DFT results

Sr$_{2}$FeAsO$_{6}$ (I4/m) (FM spin arrangement) was studied in HSE06 hybrid DFT, where its highest spin moment of any atom equals 4.201 μB and its median of the optical transition energies equals 9.697 eV.

VPt$_{2}$S$_{3}$Se$_{3}$ (Cm) was studied in DFT-LDA, where its highest spin moment of any atom equals 0.979 μB.

NdHI$_{2}$ (P6$_{3}$/mmc) (at the lattice parameters of LaHI$_{2}$) was studied in HSE06+D3(BJ), where its highest spin moment of any atom equals 2.938 μB.

Within PBEsol+U, CuWO$_{3}$F$_{2}$ (P2$_{1}$/m) is found to have a highest spin moment of any atom of 0.753 μB.

Within HSEsol, a (010) film of Ba3Cu2O5 (about 8 Å thick (on the ordered crystal's own axes), with Sr for the outermost Ba) is found to have a highest spin moment of any atom of 0.403 μB.

Cs$_{2}$RbFeF$_{6}$ (I4/m) (FM spin arrangement) was studied in DFT-LDA, where its highest spin moment of any atom equals 4.110 μB.

PdFeCl4 (I-4) (spins up-up-down-down) was studied in PBEsol+U, where its highest spin moment of any atom equals 3.553 μB and its energy relative to the FM-initialized state equals -1.550 meV per Fe atom.

Measurements on unstrained Ba2MnTeO6 (Fm-3m) find an ordered moment of 4.34 μB (for Mn, 2.1 K, neutron powder diffraction). Within r2SCAN meta-GGA, Ba$_{2}$MnTeO$_{6}$ (Fm-3m) ((001) in-plane biaxial strain of +1.5%, no out-of-plane cell relaxation) (remark: not the ground state) is found to have a highest spin moment of any atom of 4.365 μB and an average in-plane normal stress (+ tensile, − compressive) of 3.925 GPa.

Neutral strontium on the niobium site in Sr$_{2}$FeNbO$_{6}$ (P2$_{1}$/c) (40-site supercell) was studied in PBEsol+U (remark: not the ground state; doubtful), where its highest spin moment of any atom equals 4.067 μB.

MnNa3H6 (R-3, #148) (ε_biax = -3.6% in the (11-20) plane) was studied in AM05, where its highest spin moment of any atom equals 2.110 μB.

Within HSE06+D3(BJ), VO$_{2}$ (P6$_{3}$/mmc) is found to have a highest spin moment of any atom of 0.822 μB.

Within M08-SO, Gd2Zr2O7 (C2/m) is found to have a highest spin moment of any atom of 6.977 μB.